Computed values

orthorhombic GaMg2 (Pnnm) | r2SCAN, from the optical spectrum | intraband plasma energy ħω_p 7.20 eV
monoclinic Co6Fe (C2/m) | r2SCAN, from the optical spectrum | intraband plasma energy ħω_p 7.63 eV
rhombohedral Bi6O12Ta (R-3) | r2SCAN+rVV10, from the optical spectrum | intraband plasma energy ħω_p 1.50 eV
tetragonal SeV2 (P4/nmm) | r2SCAN+rVV10, from the optical spectrum | intraband plasma energy ħω_p 2.23 eV
FePt2 (I41/amd) | r2SCAN, from the optical spectrum | intraband plasma energy ħω_p 4.30 eV
Mg3Zr12N16 (R-3m) | r2SCAN, from the optical spectrum | intraband plasma energy ħω_p 2.25 eV
δ-NNb | r2SCAN, from the optical spectrum | intraband plasma energy ħω_p 10.01 eV [measured: NNb (Fm-3m): plasma energy = 10.6 eV (film, ellipsometry)]
orthorhombic CuNd3O (Cmcm) | r2SCAN, from the optical spectrum | intraband plasma energy ħω_p 2.96 eV
trigonal Cu2P8S7Y16 (P-3m1) | r2SCAN, from the optical spectrum | intraband plasma energy ħω_p 4.09 eV
tetragonal Au3CaSi (P4/nmm) | r2SCAN, from the optical spectrum | intraband plasma energy ħω_p 5.53 eV
orthorhombic CaNbO3 | r2SCAN, from the optical spectrum | intraband plasma energy ħω_p 4.05 eV
orthorhombic Au3Pd2Sr3 (Cmcm), wavelength: 633, thickness: 10 | PBEsol, from the optical spectrum | intraband plasma energy ħω_p 3.08 eV
orthorhombic AgAu3Rb3 (Imm2) | r2SCAN, from the optical spectrum | intraband plasma energy ħω_p 3.55 eV
monoclinic Pd13Te2 (C2/m) | r2SCAN, from the optical spectrum | intraband plasma energy ħω_p 3.14 eV